formula; space group; case; method; remark; result; observed
Zn9LaCa2; R-3m, #166; -; r2SCAN meta-GGA; -; "⟨q_Bader⟩(Ca) 1.31 e; ⟨q_Bader⟩(La) 1.37 e; ⟨q_Bader⟩(Zn) -0.44 e"; -
mariinskite (beryllium chromite); -; (121) facet; HSE06, as a correction to r2SCAN+rVV10; -; "surface IP (HSE06) 7.44 eV; E_vac − E_C (HSE06) 2.83 eV"; -
Al7Cu2Co; P4/mnc, #128; dilute solid solution of zinc; r2SCAN meta-GGA; "it replaces Al; with a chemical potential of -0.07 eV for the replaced atom"; E_sol relative to the pure solute element 0.10 eV; -
VW3Se7Te; P3m1; -; PBEsol+DMFT; -; "largest screened d-shell local moment in the paramagnetic phase 0.678 Bohr magnetons; largest instantaneous d-shell magnetic moment 1.945 Bohr magnetons; quasiparticle mass enhancement 1.631"; -
Ba2CN2Cl2; C2/m, #12; at 300 K; r2SCAN+rVV10; -; c-axis lattice thermal conductivity of a single 100 nm grain 2.1 W m-1 K-1; -
Zn3Cu12Si; P4/mmm, #123; -; r2SCAN meta-GGA; -; DOS at the Fermi level 0.29 per eV per atom; -
infinite-layer NiLaO2; -; -2% biaxial strain in the (100) plane; WC; -; "density of states within about 0.2 eV of the Fermi energy 0.320 states/eV per atom; Fermi velocity averaged over the Fermi surface 4.872 10⁵ m/s; largest single-site spin moment (m_max) 0.000 Bohr magnetons"; -
Pt7Ni2(0001) slab; P-31m, #162; outermost layer 3 Pt, subsurface Ni2Pt; r2SCAN meta-GGA; -; shift of the outer Pt atoms toward the vacuum, relative to the slab midplane -0.03 Å; -
InIrDy; P-62m, #189; -; r2SCAN meta-GGA; 4f moments left out; magnetic moment 0.00 Bohr magnetons per atom; -
RhCdTlBr6; P312, #149; -; r2SCAN meta-GGA; -; harmonic average of the effective mass of holes over crystal directions 3.086 mₑ; -
BaZn3Al3; P21/m; -; r2SCAN meta-GGA; -; calculated band gap E_g 0.00 eV; -
MoNb12O33; P1, #1; -; r2SCAN meta-GGA; signs depend on the cell's orientation; "piezoelectric strain coefficient d21 0.0 pC/N; piezoelectric strain coefficient d22 0.0 pC/N; piezoelectric strain coefficient d23 0.0 pC/N; piezoelectric strain coefficient d24 0.1 pC/N; piezoelectric strain coefficient d25 -0.8 pC/N; piezoelectric strain coefficient d26 -0.5 pC/N"; -
tetragonal germanium dioxide (100)/cubic lead sulfide (100) interface; -; -; r2SCAN+rVV10; -; "work of separation 0.404 J/m²; minimum interfacial distance 2.96 Å; interfacial dipole energy 1.43 eV"; -
Au2BeBr4; I-42m, #121; -; HSE06 hybrid DFT; -; electron band mass 0.27 mₑ; -
Ag2SbCl8; C2/m, #12; -; r2SCAN+rVV10; -; "Sb–Cl nearest-neighbor distance 2.40 Å; Ag–Cl nearest-neighbor distance 2.42 Å"; -
Lu4Au3Li; P4/mmm; on the lattice of Y4Au3Li; PET-OMat-S (machine-learned potential); without LO-TO splitting; highest Γ-point phonon frequency 276 cm⁻¹; -
Ba2Pd5P; I4mm; -; r2SCAN meta-GGA; -; "C11 118 GPa; C12 79.0 GPa; C13 61.5 GPa; C33 119 GPa; C44 27.8 GPa; C66 24.3 GPa"; -
CoTi3Sn2P6O24; P1, #1; -; r2SCAN+U and HSE06; -; "band center of the strongest IR absorption 980 cm⁻¹; integrated intensity of the strongest infrared absorption band 3344 km/mol; total integrated IR intensity 48601 km/mol; highest LO frequency of the IR-active modes 1259 cm⁻¹"; -
hafnium(IV) selenide; Pnma, #62; -; SevenNet-l3i5 (machine-learned potential); -; lowest ω_opt(Γ) (< 0 if imaginary) 10.98 cm⁻¹; -
AgCu5O2; Cm, #8; -; MACE-MPA-0 (machine-learned potential); doubtful: the cell and its end members may not have kept one structure; ΔE_mix vs. P-31m Ag3O and P-31m Cu3O 7.727 meV per atom; -
GaNi5; C2/m, #12; -; r2SCAN meta-GGA; -; "magnetisation μ_0M 0.41 T; spin polarization at the Fermi level -59 %"; -
titanium trisulphide; P2_1/m, #11; on the r2SCAN+rVV10 structure; G0W0 from r2SCAN; -; calculated direct band gap 1.23 eV; optical gap 1.07 eV (at an unstated temperature, from the photocurrent's spectrum, on interconnected ribbons)
La3Te5; P63/mcm; -; r2SCAN+rVV10; -; DOS at the Fermi level 0.058 per eV per atom; -
MnBaN2; Cmce, #64; -; r2SCAN meta-GGA; -; "largest sphere-integrated spin magnetic moment 1.93 Bohr magnetons; energy of the most stable non-altermagnetic spin configuration with respect to the most stable altermagnetic one -171 meV per magnetic atom"; -
barium magnesium tetrafluoride; -; slab cut parallel to the (010) plane, about 7 Å thick, with Cl for the outermost F; HSE06 hybrid DFT; -; ionization potential (IP) 6.97 eV; -
Ta3SeI3Br4; P3m1, #156; -; r2SCAN+rVV10; -; calculated direct band gap with SOC 0.92 eV; -
Al2GeS; I-42d; -; Boltzmann equation in r2SCAN+rVV10; -; "proportion of κ_L due to wave-like phonon tunnelling at 300 K (Boltzmann equation, r2SCAN) 1.14 %; anisotropy factor κ_lat(max)/κ_lat(min) at T = 300 K from the BTE with the r2SCAN meta-GGA 1.03; lowest directional κ_L at 300 K (r2SCAN, phonon BTE) 17.51 W m-1 K-1; r2SCAN Boltzmann-equation mean phonon linewidth relative to frequency at 300 K 0.69 %; BTE-calculated mean phonon thermal conductivity κ_ph at 300 K using the r²SCAN functional 17.67 W m-1 K-1"; -
MoW2Se2S2Te2; Cm, #8; -; rev-vdW-DF2; -; "harmonic average of the effective mass of holes over crystal directions 0.948 mₑ; ΔE_mix vs. Cm W2MoS4Te2 and Cm W2MoSe4Te2 9.014 meV per atom"; -
Al3Pd2Ti(103) slab; P4/mmm, #123; -; r2SCAN meta-GGA; -; specific surface energy 1.52 J/m²; -
brannerite-type zinc metavanadate; C2/m, #12; v_V, in the growth that favours it most; r2SCAN with HSE06 band edges; further charges may be stable; ΔH_f (E_F = E_VBM + E_g/2) 5.19 eV; -
Sr2MnPt3Si4; P-4m2; -; r2SCAN meta-GGA; -; ΔE_f -0.86 eV/atom; -
Ni8Mn; I4/mmm, #139; -; r2SCAN meta-GGA; -; "highest magnetic moment on any atom 3.50 Bohr magnetons; magnetisation μ_0M 1.10 T; modulus of the electron spin polarization P(E_F) 61 %; energetic preference for ferromagnetism over the lowest-lying alternative ordering 57 meV per magnetic atom"; -